| crystal | space group | case | method | remark | result | observed |
|---|---|---|---|---|---|---|
| AuZn(110)/Rh(100) stack, coincidence cell 4 | - | - | r2SCAN+rVV10 | - | work of separation 4.33 J/m2; shortest nearest-neighbor distance across the interface 2.59 angstrom; contact potential -0.348 eV | - |
| tetragonal LaScIn | P4/nmm, No. 129 | - | AM05 | doubtful: it includes the strain energy of another functional's geometry | formation energy -0.3 eV/atom | - |
| kusachiite (Bi₂CuO₄) | - | - | r2SCAN | without LO-TO splitting | highest-frequency Γ mode without LO–TO splitting 584 cm-1 | Bi2CuO4 (P4/ncc): highest zone-centre phonon 589 cm⁻¹ (film, 700 nm, 295 K, Raman) |
| non-crystalline Te₅₃Sb₂₄As₂₃ | - | - | r2SCAN+D3 | a learned potential made the glass | calculated band gap excluding tail states 0.95 eV | - |
| TaO₂(101)/ZnSnF₆(01-12) stack, coincidence cell 2 | - | - | r2SCAN+rVV10 | - | shortest nearest-neighbor distance across the interface 1.86 angstrom; dipole potential step across the interface -3.28 eV | - |
| (111) rock-salt GdTe surface | - | terminated by Gd over Te | r2SCAN+rVV10 | - | work function φ 3.2 eV | - |
| orthorhombic Sr₂NiP | Amm2, No. 38 | in the Ca₂NiP lattice | r2SCAN | - | electron-phonon mass enhancement parameter λ 0.394; electron MFP at room temperature 3.790 nm | - |
| monoclinic Zn₃O₂(TeO₃) | P2₁, No. 4 | non-spin-polarized | r2SCAN+rVV10 | - | formation energy -1.4 eV/atom | - |
| (11-20) rhombohedral W₄Mo₃ surface | R3m, No. 160 | slab thickness = 6.7 Å | HSE06 | - | calculated E_gap 0.0 eV | - |
| monoclinic Cs₂CoFe₂O₆ | Cm, No. 8 | - | HSE06 | - | maximum on-site magnetic moment 3.67 μ_B; magnetic polarization J 0.00 T | - |
| tetragonal MnNiRh₂ | P4/mmm, No. 123 | - | r2SCAN | - | ⟨V_Bader⟩(Mn) 9.7 Å^3; ⟨V_Bader⟩(Ni) 11.1 Å^3; ⟨V_Bader⟩(Rh) 15.4 Å^3 | - |
| tetragonal Ca₂Ga₂SiO₆(OH)₂ | I-42m, No. 121 | - | r2SCAN | - | density 3.53 g/cm^3; decomposition energy ΔE_d (compound minus competing phases) -1 meV per atom; atomisation energy per atom 5.28 eV/atom | - |
| tetragonal NbVMo₄ | P4/mmm, No. 123 | - | r2SCAN | metallic, and in good metals electrons carry most of the heat | K/G 2.42; P-wave velocity V_P 6.35 km/s; S-wave velocity V_S 3.28 km/s; Debye-averaged speed of sound 3.67 km/s; Debye temperature θ_D 437 K; lower limit of lattice thermal conductivity 1.2 W/m·K | - |
| orthorhombic NbIBrCl₂ | Immm, No. 71 | - | r2SCAN+rVV10 | - | effective mass of electrons 2.90 mₑ | - |
| cubic TaMnRuGa | F-43m, No. 216 | 99Ru Mössbauer spectroscopy | r2SCAN | - | isomer shift (IS) at the Ru site relative to Ru metal -0.18 mm/s; eQV_zz(Ru) 0.12 mm/s; principal component of the electric field gradient at the ruthenium site 1.49 ×10²¹ V/m²; EFG asymmetry parameter η at the Ru site 0.00 | - |
| rhombohedral AgBiIn₄Se₈ | R3m, No. 160 | - | r2SCAN+rVV10 | - | volume-specific absorption cross-section σ_abs/V of a small sphere in H₂O (400–700 nm) 5.1 μm²/μm³; volume-specific absorption cross-section σ_abs/V of a small sphere in H₂O (700–1350 nm) 1.1 μm²/μm³ | - |
| Li2Sr2PBi | P-6m2 | - | PBEsol | - | bulk modulus B_0 38 GPa | - |
| KUF6 | R-3 | - | BLYP+U | - | V/N 19 Å³ per atom | - |
| monoclinic C₁₀H₈ | P2₁/c, No. 14 | P = 0.5 GPa | MACE-MPA-0+D3(BJ) (machine-learned potential) | doubtful: it relaxed to a cell whose proportions differ from the given one's by over 8% | min. optical phonon freq. at Γ (imag. as negative) 38.63 cm-1 | - |
| P42/mmc PtS(001) on Pn-3m Ag2O(100) | - | - | r2SCAN+rVV10 | - | work of separation 1.65 J/m2; shortest nearest-neighbor distance across the interface 2.06 angstrom; dipole potential step across the interface 0.210 eV | - |
| CaPd | Pnma | - | r2SCAN | - | DOS(E_F) 0.32 per eV per atom | - |
| cubic YBiF₆ | Fm-3m, No. 225 | - | r2SCAN | - | 2p orbital population per F atom (occupied states) 5.6; VBM-referenced center of mass of the occupied F 2p partial DOS -2.51 eV | - |
| hexagonal Si₃N₄(11-20)/tetragonal GeO₂(100) | - | - | r2SCAN+rVV10 with HSE06 band edges | - | VBO (film relative to the substrate) 0.168 eV; CBO (film relative to the substrate) 2.21 eV | - |
| Zn2SnSiSb2P2 | P1 | - | PBEsol | doubtful | orientationally averaged electronic relative permittivity ε_r,∞ 15.76; isotropically averaged refractive index n(λ → ∞) 3.970 | - |
| TaSi₂ contact on Si(001), with In segregation | - | - | r2SCAN with HSE06 band edges | this method failed its lab check | n-type Schottky barrier 0.64 eV; p-type Schottky barrier 0.48 eV | - |
| trigonal SrY₃Si₈CN₁₃ | P3, No. 143 | - | r2SCAN+U ΔSCF, scaled to measurement | - | estimated energy of the first Ce³⁺ 4f–5d absorption band 2.25 eV | - |
| C8H11ClCoN3O5P | C2/m | - | r2SCAN+rVV10 | - | ⟨V_Bader⟩(Co) 9.3 Å^3; ⟨V_Bader⟩(C) 10.8 Å^3; ⟨V_Bader⟩(P) 3.4 Å^3; ⟨V_Bader⟩(O) 18.2 Å^3; ⟨V_Bader⟩(N) 10.9 Å^3; ⟨V_Bader⟩(H) 4.2 Å^3 | - |
| rutile-structured IrO₂(100) covered by Ir(001) | - | - | r2SCAN+rVV10 | - | work of separation 3.55 J/m2; work of adhesion W_ad (at most 2γ_metal) 3.55 J/m2; equilibrium contact angle 90 deg; interface distance d_int 1.59 angstrom | - |
| rhombohedral GeTe(11-20)/SrHfO₃(010) stack | - | - | r2SCAN+rVV10 | - | work of separation 0.70 J/m2; shortest nearest-neighbor distance across the interface 1.90 angstrom; dipole potential step across the interface 1.17 eV | - |
| cubic Rb₂Sr₂(CO₃)₃ | I2₁3, No. 199 | - | r2SCAN | signs depend on the cell's orientation | clamped-ion electro-optic coefficient r41 0.13 pm/V | - |
| orthorhombic Mn₃V₂O₈ | - | - | PBEsol+DMFT at 600 K | - | magnetic-ion share of the DMFT DOS at the gap edge where that share is smaller (0 if gapless or if a wide band sets the gap) 1 % | - |
| monoclinic CdZn₂S₃ | Cc, No. 9 | - | Meep, on r2SCAN with the gap of HSE06 | - | extinction ratio of the wire-grid polariser at a wavelength of 193 nm 34.6 dB; wire-grid polarizer transmittance at 193 nm 12 % | - |